Calculated properties

Task: estimate the r²SCAN+U result for K3CrF6 in R-3.
Answer: site magnetic moment (max.) 2.41 μB, magnetization 0.21 T and energy advantage of parallel spin alignment over the best alternative arrangement 0.0 meV per magnetic atom

Task: estimate the r²SCAN+rVV10 result for MnSc2Se4 in Cmmm (remark: the magnetic order is undecided).
Answer: site magnetic moment (max.) 4.25 μB, magnetization 0.00 T, magnitude of the spin polarisation P at the Fermi energy 0.0 % and energy advantage of parallel spin alignment over the best alternative arrangement -2 meV per magnetic atom
In the lab, MnSc2Se4 (Fd-3m) shows an ordered moment of 3.57 μB (for Mn, 1.25 K, neutron powder diffraction) and a saturation moment per atom of 0.6786 μB (single crystal, in a saturating field, 0.5 K, pulsed-field magnetization to 23 T).

Task: estimate the r²SCAN+rVV10 result for alpha-Gd2S3.
Answer: site magnetic moment (max.) 6.97 μB, magnetization 0.00 T and energy advantage of parallel spin alignment over the best alternative arrangement -4 meV per magnetic atom

Q: What does r²SCAN+U+rVV10 give for LiMnO6Si2 in Cmc2_1?
A: The site magnetic moment (max.) is 3.24 μB, the magnetization is 0.00 T and the energy advantage of parallel spin alignment over the best alternative arrangement is -3 meV per magnetic atom.

Task: estimate the r²SCAN+rVV10 result for GeMnTe4Tl2 in I-42m.
Answer: site magnetic moment (max.) 4.37 μB, magnetization 0.00 T and energy advantage of parallel spin alignment over the best alternative arrangement -22 meV per magnetic atom

Q: What does DFT-r2SCAN give for Fe2HY in C2/m?
A: The site magnetic moment (max.) is 2.90 μB, the magnetization is 0.85 T, the magnitude of the spin polarisation P at the Fermi energy is 7 % and the energy advantage of parallel spin alignment over the best alternative arrangement is 140 meV per magnetic atom.

Task: estimate the DFT-PBE result for CuMnO3 in P-1.
Answer: site magnetic moment (max.) 2.24 μB, magnetization 0.47 T, magnitude of the spin polarisation P at the Fermi energy 100 % and energy advantage of parallel spin alignment over the best alternative arrangement 66 meV per magnetic atom

Task: estimate the DFT-r2SCAN result for Co8Fe14TiZr6 in Fm-3m.
Answer: site magnetic moment (max.) 2.67 μB, magnetization 1.15 T and magnitude of the spin polarisation P at the Fermi energy 52 %